Q: What does PBEsol give for Si2N2O in Cmc21 (at 4 GPa)?
A: The lowest optical phonon frequency at Γ (imaginary shown as negative) is 195.5 cm⁻¹, the direction-averaged CLTE at 300 K is 2.313 ×10⁻⁶ K⁻¹, the Grüneisen γ(300 K) is 0.376, the constant-pressure heat capacity at 300 K is 68.65 J/(mol K) and the standard entropy at 298.15 K is 53.20 J/(mol K).
Experiment gives Si2N2O (Cmc21) at ambient pressure a linear thermal expansion coefficient of 4.3 10⁻⁶/K (ceramic, 298 to 1273 K). Experiment gives Si2N2O (sinoite, Cmc21) at ambient pressure a standard entropy of 44.26 J/(mol K) (298.15 K).

Q: What does PET-OMAD-S (machine-learned potential) give for Al$_3$PSb$_2$ in P3m1?
A: The lowest optical phonon frequency at Γ (imaginary shown as negative) is 43.88 cm⁻¹, the direction-averaged CLTE at 300 K is 2.868 ×10⁻⁶ K⁻¹, the in-plane (⊥ c) coefficient of linear thermal expansion at 300 K is 1.648 ×10⁻⁶ K⁻¹, the CTE ∥ c at 300 K is 5.309 ×10⁻⁶ K⁻¹, the Grüneisen γ(300 K) is 0.356 and the constant-pressure heat capacity at 300 K is 133.74 J/(mol K).

Q: What does PBEsol give for In$_2$PSb in P$\bar{4}$m2?
A: The lowest optical phonon frequency at Γ (imaginary shown as negative) is 46.78 cm⁻¹, the direction-averaged CLTE at 300 K is 4.848 ×10⁻⁶ K⁻¹, the Grüneisen γ(300 K) is 0.583, the constant-pressure heat capacity at 300 K is 94.32 J/(mol K) and the standard entropy at 298.15 K is 154.96 J/(mol K).

Task: estimate the PBEsol result for AlB2-type ScB2 in P6/mmm (at 5 GPa).
Answer: lowest optical phonon frequency at Γ (imaginary shown as negative) 442.2 cm⁻¹, direction-averaged CLTE at 300 K 5.021 ×10⁻⁶ K⁻¹, in-plane (⊥ c) coefficient of linear thermal expansion at 300 K 3.767 ×10⁻⁶ K⁻¹, CTE ∥ c at 300 K 7.528 ×10⁻⁶ K⁻¹, Grüneisen γ(300 K) 1.204 and constant-pressure heat capacity at 300 K 47.76 J/(mol K)
In the lab, ScB2 (P6/mmm) at ambient pressure shows a linear thermal expansion coefficient of 7.1 10⁻⁶/K (293 to 873 K, average over directions) and a linear thermal expansion coefficient of 4.9 10⁻⁶/K (along c, 303 to 1373 K).

Q: What does PET-OMAD-S (machine-learned potential) give for fluorite-type ScH2 in Fm-3m?
A: The lowest optical phonon frequency at Γ (imaginary shown as negative) is 1046 cm⁻¹, the direction-averaged CLTE at 300 K is 7.183 ×10⁻⁶ K⁻¹, the Grüneisen γ(300 K) is 1.088, the constant-pressure heat capacity at 300 K is 30.27 J/(mol K) and the standard entropy at 298.15 K is 28.023 J/(mol K).

Q: What does PBEsol give for RbLaS2 in R-3m?
A: The lowest optical phonon frequency at Γ (imaginary shown as negative) is 68.99 cm⁻¹, the direction-averaged CLTE at 300 K is 14.78 ×10⁻⁶ K⁻¹, the in-plane (⊥ c) coefficient of linear thermal expansion at 300 K is 10.59 ×10⁻⁶ K⁻¹, the CTE ∥ c at 300 K is 23.15 ×10⁻⁶ K⁻¹, the Grüneisen γ(300 K) is 1.344 and the constant-pressure heat capacity at 300 K is 96.92 J/(mol K).

Q: What does PET-OMAD-S (machine-learned potential) give for AlB2-type ZrB$_2$ (at 10 GPa)?
A: The lowest optical phonon frequency at Γ (imaginary shown as negative) is 470.3 cm⁻¹, the direction-averaged CLTE at 300 K is 5.540 ×10⁻⁶ K⁻¹, the in-plane (⊥ c) coefficient of linear thermal expansion at 300 K is 4.294 ×10⁻⁶ K⁻¹, the CTE ∥ c at 300 K is 8.032 ×10⁻⁶ K⁻¹, the Grüneisen γ(300 K) is 1.545 and the constant-pressure heat capacity at 300 K is 48.06 J/(mol K).
Experimentally, ZrB2 (AlB2 type, P6/mmm) at ambient pressure has a heat capacity of 48.37 J/(mol K) (298 K). Experimentally, ZrB2 (P6/mmm) at ambient pressure has a linear thermal expansion coefficient of 5.9 10⁻⁶/K (300 to 1300 K) and a linear thermal expansion coefficient of 6.7 10⁻⁶/K (along c). Experimentally, ZrB2 (hexagonal, P6/mmm) at ambient pressure has a linear thermal expansion coefficient of 6.8 10⁻⁶/K (in the basal plane, 298 to 1273 K).

Q: What does PBEsol give for TiAl2 in Cmcm?
A: The lowest optical phonon frequency at Γ (imaginary shown as negative) is 173.0 cm⁻¹, the direction-averaged CLTE at 300 K is 10.72 ×10⁻⁶ K⁻¹, the Grüneisen γ(300 K) is 1.482, the constant-pressure heat capacity at 300 K is 68.88 J/(mol K) and the standard entropy at 298.15 K is 72.75 J/(mol K).

Q: What does PBEsol give for tetragonal PtS (at 10 GPa)?
A: The lowest optical phonon frequency at Γ (imaginary shown as negative) is 108.3 cm⁻¹, the CTE ∥ c at 300 K is 4.019 ×10⁻⁶ K⁻¹, the Grüneisen γ(300 K) is 0.307, the constant-pressure heat capacity at 300 K is 42.16 J/(mol K) and the standard entropy at 298.15 K is 54.66 J/(mol K).
Experiment gives PtS (P42/mmc) at ambient pressure a heat capacity of 43.4 J/(mol K) (298.15 K, evaluated table of thermochemical data). Experiment gives PtS (cooperite, P42/mmc) at ambient pressure a standard entropy of 55.1 J/(mol K) (298.15 K).

Task: estimate the PET-OMAD-S (machine-learned potential) result for chernovite (YAsO$_4$).
Answer: lowest optical phonon frequency at Γ (imaginary shown as negative) 90.10 cm⁻¹, direction-averaged CLTE at 300 K 3.956 ×10⁻⁶ K⁻¹, Grüneisen γ(300 K) 0.656, constant-pressure heat capacity at 300 K 112.08 J/(mol K) and standard entropy at 298.15 K 115.62 J/(mol K)
Experiment gives it a heat capacity of 120.75 J/(mol K) (single crystal, 298.15 K).

Task: estimate the PBEsol result for InAgCs₂Cl₆ double perovskite in Fm-3m.
Answer: lowest optical phonon frequency at Γ (imaginary shown as negative) 35.78 cm⁻¹, direction-averaged CLTE at 300 K 26.16 ×10⁻⁶ K⁻¹, Grüneisen γ(300 K) 1.780, constant-pressure heat capacity at 300 K 251.9 J/(mol K), standard entropy at 298.15 K 463.0 J/(mol K) and linear birefringence (e-ray index minus o-ray index) 0.000

Task: estimate the PET-OMAD-S (machine-learned potential) result for WP in I4$_1$md.
Answer: lowest optical phonon frequency at Γ (imaginary shown as negative) 113.3 cm⁻¹, direction-averaged CLTE at 300 K 5.449 ×10⁻⁶ K⁻¹, Grüneisen γ(300 K) 1.600, constant-pressure heat capacity at 300 K 43.42 J/(mol K) and standard entropy at 298.15 K 50.86 J/(mol K)

Q: What does PET-OMAD-S (machine-learned potential) give for BaAgSb in P6$_3$/mmc?
A: The lowest optical phonon frequency at Γ (imaginary shown as negative) is 54.71 cm⁻¹, the direction-averaged CLTE at 300 K is 20.45 ×10⁻⁶ K⁻¹, the in-plane (⊥ c) coefficient of linear thermal expansion at 300 K is 9.894 ×10⁻⁶ K⁻¹, the CTE ∥ c at 300 K is 41.55 ×10⁻⁶ K⁻¹, the Grüneisen γ(300 K) is 1.764 and the constant-pressure heat capacity at 300 K is 75.90 J/(mol K).

Q: What does PET-OMAD-S (machine-learned potential) give for Ga$_2$AlAs$_3$ in I$\bar{4}$m2?
A: The lowest optical phonon frequency at Γ (imaginary shown as negative) is 69.83 cm⁻¹, the direction-averaged CLTE at 300 K is 5.448 ×10⁻⁶ K⁻¹, the Grüneisen γ(300 K) is 0.632, the constant-pressure heat capacity at 300 K is 138.18 J/(mol K) and the standard entropy at 298.15 K is 192.00 J/(mol K).

Q: What does PET-OMAD-S (machine-learned potential) give for wurtzite SiC (at 6 GPa)?
A: The lowest optical phonon frequency at Γ (imaginary shown as negative) is 255.1 cm⁻¹, the direction-averaged CLTE at 300 K is 1.849 ×10⁻⁶ K⁻¹, the in-plane (⊥ c) coefficient of linear thermal expansion at 300 K is 0.931 ×10⁻⁶ K⁻¹, the CTE ∥ c at 300 K is 3.685 ×10⁻⁶ K⁻¹, the Grüneisen γ(300 K) is 0.606 and the constant-pressure heat capacity at 300 K is 26.58 J/(mol K).
When SiC (6H, P63mc) at ambient pressure is measured, the linear thermal expansion coefficient is 4.3 10⁻⁶/K (in the basal plane). When SiC (phase not stated) at ambient pressure is measured, the Grüneisen parameter is 0.76 (high-temperature value, thermal expansion) and the heat capacity is 28 J/(mol K) (CVD, at 273 or 293 K). When SiC (α, P63mc) at ambient pressure is measured, the linear thermal expansion coefficient is 4.8 10⁻⁶/K (ceramic, 298 to 1273 K) and the linear thermal expansion coefficient is 4.7 10⁻⁶/K (along c).

Task: estimate the PBEsol result for MgLiBi in F$\bar{4}$3m.
Answer: lowest optical phonon frequency at Γ (imaginary shown as negative) 126.7 cm⁻¹, direction-averaged CLTE at 300 K 29.17 ×10⁻⁶ K⁻¹, Grüneisen γ(300 K) 1.924, constant-pressure heat capacity at 300 K 71.97 J/(mol K) and standard entropy at 298.15 K 109.50 J/(mol K)